formula & space group & system & experiment & theory & remark & volume [Å³/atom] \\
\hline
CoSn₂O₆ & P2₁2₁2, orthorhombic & - & - & r²SCAN+U+rVV10 & - & 11.1 \\
zinc-blende SiGe & F-43m & +1.5% uniaxial strain along [110] & - & mBEEF & - & 21.3 \\
Be₂GeS₄ & I4̄2m, tetragonal & - & - & r²SCANh & - & 17.5 \\
Sc₃HfGa₂C₂ & P3m1, trigonal & - & - & SevenNet-l3i5 (machine-learned potential) & - & 17.1 \\
LaY₃Si₄ & Cm, monoclinic & - & - & mBEEF & - & 22.6 \\
Co₇AsP₃ & I4/mmm, tetragonal & - & - & r2SCAN & - & 12.2 \\
CaSiP₂O₈ & C2/c, monoclinic & ε_[001] = -2.4%, uniaxial & - & r2SCAN & - & 10.8 \\
MoPt₂Ge₃ & Pmc2₁, orthorhombic & - & - & r2SCAN & - & 15.9 \\
otavite (CdCO₃) & - & - & volume = 11.39 Å³/atom (diffraction) & vdW-DF3-opt2 & - & 11.5 \\
CdTe & - & - & volume = 34.01 Å³/atom (diffraction) & optB88-vdW & - & 36.6 \\
SrOsRhP2 & I-4m2 & - & - & r2SCAN & - & 18.8 \\
FeRu₃ & Pmm2, orthorhombic & - & - & r2SCAN & - & 12.8 \\
Zr₄InGeN₂ & P6̄m2, hexagonal & - & - & r²SCAN+D3(BJ)-ATM & - & 16.5 \\
Mg₂ZnS₃ & Cmc2₁, orthorhombic & - & - & r²SCAN+rVV10 & - & 21.4 \\
C₁₂H₈Br₂CuN₄ & P1̄, triclinic & - & volume = 12.29 Å³/atom (298 K, diffraction) & LDA & doubtful & 10.6 \\
Na₁₀SrSn₁₂ & I4̄3m, cubic & - & volume = 30.69 Å³/atom (293 K, diffraction) & r²SCAN+rVV10 & - & 30.5 \\